DFT results

1. LaAu2Pb2 [I4/mmm, tetragonal]: MS0 mean atomic volume 26.2 Å³ per atom
2. SrLaPtAs2 [C2/m, monoclinic]: r²SCAN mean atomic volume 25.2 Å³ per atom
3. Sr2AuO2I [R-3m, rhombohedral]: GGA-PBEsol mean atomic volume 24.2 Å³ per atom
4. SiC (silicon carbide) [Cm, monoclinic]: r²SCAN mean atomic volume 10.5 Å³ per atom [observed: SiC (R3m): volume 10.34 Å³/atom (diffraction)]
5. Zn4TlP3 [R-3m, rhombohedral]: r2SCAN+rVV10 mean atomic volume 19.7 Å³ per atom
6. BeZn4S4Te [R3m, rhombohedral]: r²SCAN mean atomic volume 20.2 Å³ per atom
7. RhIrSn4 [P4/mmm, tetragonal]: r²SCAN mean atomic volume 21.4 Å³ per atom
8. Ba4CaBi2O2 [P4/mmm]: r²SCAN mean atomic volume 32.7 Å³ per atom
9. Ti3NbP5 [P3m1]: r2SCAN+rVV10 mean atomic volume 15.6 Å³ per atom
10. Zr4Nb3 [I4/mmm, tetragonal]: HSE mean atomic volume 20.6 Å³ per atom
11. CuBiSb2 [P4/nmm, tetragonal]: r2SCAN+rVV10 mean atomic volume 26.6 Å³ per atom
12. Ga5Al3As8 [R3m, rhombohedral], R3m ordered phase, 25% dissimilar pairs: r²SCAN mean atomic volume 22.8 Å³ per atom
13. PrFeSb3 [Pbcm, orthorhombic]: r²SCAN mean atomic volume 25.2 Å³ per atom [observed: volume 23.92 Å³/atom (298 K, diffraction)]
14. Hg2Al [P6_3mc, hexagonal]: rMS-RPBEl mean atomic volume 22.7 Å³ per atom
15. Rb4Ce3ScS8 [R-3m, rhombohedral]: r2SCAN+rVV10 mean atomic volume 28.2 Å³ per atom
16. Pd2GaSi [P2_1/m, monoclinic]: r²SCAN mean atomic volume 15.1 Å³ per atom